First-principles data

Q: What does r2SCAN give for Sr₂InTaO₆ (space group Fm3̄m) (remark: has imaginary modes; without LO-TO splitting)?
A: The highest-frequency Γ mode without LO–TO splitting is 877 1/cm.

Q: What does LDA give for AlB₂ (space group P6/mmm) (uniaxial strain ε = +1.2% along [112̄0]) (remark: without LO-TO splitting)?
A: The highest-frequency Γ mode without LO–TO splitting is 994 1/cm.
Experiment gives unstrained AlB2 (hexagonal AlB2-type, P6/mmm) a highest zone-centre phonon of 980 cm⁻¹ (Raman scattering).

Q: What does r2SCAN give for AlB₂N₂P (space group I4̄m2) (remark: without LO-TO splitting)?
A: The highest-frequency Γ mode without LO–TO splitting is 957 1/cm.

Task: estimate the MACE-MPA-0 (machine-learned potential) result for WV₃C₄ (space group Pmm2) (remark: without LO-TO splitting).
Answer: highest-frequency Γ mode without LO–TO splitting 611 1/cm